Crystal  Space group  Case  Functional  Calculated VBM–CBM gap [eV]  experiment
Ga4GeSe7  Pc, monoclinic  -  r2SCAN+rVV10  2.10  -
CaIn2SnO6  R-3, rhombohedral  -  DFT-LDA  2.20  -
WCo3Al2  P4/mmm, tetragonal  -  HSE06 hybrid DFT  0.00  -
C18H12CuS12  P-1, triclinic  +0.75% biaxial strain in the (010) plane  rVV10  0.00  -
NaLi4NBr2  R-3m, rhombohedral  (11-20) slab, 3.8 Å film  HSE12s  2.10  -
Lu2Ge2Te7  C2/m, monoclinic  -  HSE06 hybrid DFT  0.00  -
Zr2TiC2  C2/m  -  r2SCAN meta-GGA  0.00  -
ZnCdSSe  Cm  at 1 GPa  r2SCAN0  3.12  Cd0.5Zn0.5S0.5Se0.5 (wurtzite, P63mc): band gap 2.43 eV (film, 300 K, optical transmission)
ilmenite-type ZnSiO3  -  at 5 GPa  DFT-LDA  4.12  -
NaCl-type InTe  -  at 1.5 GPa  HSE12s  0.00  InTe (tetragonal TlSe-type, I4/mcm) at ambient pressure: band gap 0.4 eV (77 K, scanning tunnelling spectroscopy)
GaPbIO6  P312, trigonal  (11-20) slab, 5.2 Å film  HSE06 hybrid DFT  3.94  -
Zr2AlB6  R-3m, rhombohedral  -  BEEF-vdW  0.00  -
Mg2Cu3Sb  P-3m1, trigonal  -  r2SCAN+SOC  0.00  -
CeFe2P2  I4/mmm, tetragonal  -  r2SCAN meta-GGA  0.00  -
LiLaO2  R-3m, rhombohedral  -  DSH  6.15  -
SnO  Pmn21, orthorhombic  -  HSEsol  2.00  SnO (P4/nmm): band gap 0.7 eV (indirect, approximate)